Computed values

Q: What does HSE06 give for MgV5O12 in P1?
A: The size of the largest magnetic moment inside any vanadium atomic sphere is 1.48 μB.

Q: What does HSE06 give for h-LuFeO3 in P63cm?
A: The size of the largest magnetic moment inside any iron atomic sphere is 3.91 μB and the size of the largest magnetic moment inside any oxygen atomic sphere is 0.13 μB.
Measurements on it find an ordered moment of 2.84 μB (for Fe, at 6 K, by neutron diffraction, on a bulk sol-gel sample).

Task: estimate the HSE06 result for Na2LuF6 in P1.
Answer: size of the largest magnetic moment inside any fluorine atomic sphere 0.51 μB

Task: estimate the HSE06 result for K3U4O12 in R-3m.
Answer: size of the largest magnetic moment inside any uranium atomic sphere 0.90 μB

Q: What does HSE06 give for U2O2Cl4F in Cmmm?
A: The size of the largest magnetic moment inside any uranium atomic sphere is 1.58 μB.

Q: What does HSE06 give for Cu2GaAlO2(AsO4)2 in P21?
A: The size of the largest magnetic moment inside any copper atomic sphere is 0.77 μB.

Task: estimate the HSE06 result for Cs2Cr(NO3)5 in P3221.
Answer: size of the largest magnetic moment inside any chromium atomic sphere 2.47 μB

Task: estimate the HSE06 result for K2CeCoO4 in I-4.
Answer: size of the largest magnetic moment inside any cobalt atomic sphere 2.50 μB

Q: What does HSE06 give for C16H38Cl2CuN6O8 in P-1?
A: The size of the largest magnetic moment inside any copper atomic sphere is 0.66 μB.

Task: estimate the HSE06 result for Ba3CaIrO6 in R-3c.
Answer: size of the largest magnetic moment inside any iridium atomic sphere 0.52 μB

Task: estimate the HSE06 result for LaVF5 in C2/c.
Answer: size of the largest magnetic moment inside any vanadium atomic sphere 2.25 μB

Task: estimate the HSE06 result for Ba3MnGe2O8 in P-3m1.
Answer: size of the largest magnetic moment inside any manganese atomic sphere 4.28 μB